Calculated properties

Crystal & Space group & System & expt. & Theory & Result \\
\hline
chalcopyrite CuInS2 & I-42d & on the r2SCAN structure & band gap = 1.55 eV (chalcopyrite, single crystal, optical absorption) & PBE0 & theoretical minimum vertical gap between the valence and conduction bands 1.82 eV \\
Li2Tl2PuSe4 & C2/m & - & - & hybrid DFT (HSE06) & theoretical minimum vertical gap between the valence and conduction bands 1.27 eV \\
ZrGeTe4 & Cmc2_1 & on the r2SCAN+rVV10 structure & - & LC-ωPBE & theoretical minimum vertical gap between the valence and conduction bands 4.76 eV \\
NaSr2SbO & P4/mmm & - & - & hybrid DFT (HSE06) & theoretical minimum vertical gap between the valence and conduction bands 0.99 eV; theoretical electronic band gap Eg with SOC included 0.87 eV; theoretical minimum vertical band gap in the presence of SOC 0.87 eV \\